Calculated properties

Formula, Space group, Case, Theory, Result, experimental value
Fe3As2O8, P-1, -, HSE06, volume 12.9 Å³/atom, -
CrOCl, Pmmn, absolute temperature 300 K, r²SCAN+U+rVV10, lattice thermal conductivity (a) 48 W/(m K); lattice thermal conductivity (b) 35 W/(m K); lattice thermal conductivity (c) 1.9 W/(m K), "thermal conductivity 21.6 W/(m K) (single crystal, in the basal plane, 300 K, frequency-domain thermoreflectance), thermal conductivity 2.18 W/(m K) (single crystal, along c, 300 K, frequency-domain thermoreflectance)"
Y3Co2Al3, Pnma, -, r2SCAN, net magnetic moment 0.00 μB/atom, -
CaC6, R-3m, (0001) surface, r2SCAN, surface energy 0.42 J/m2, -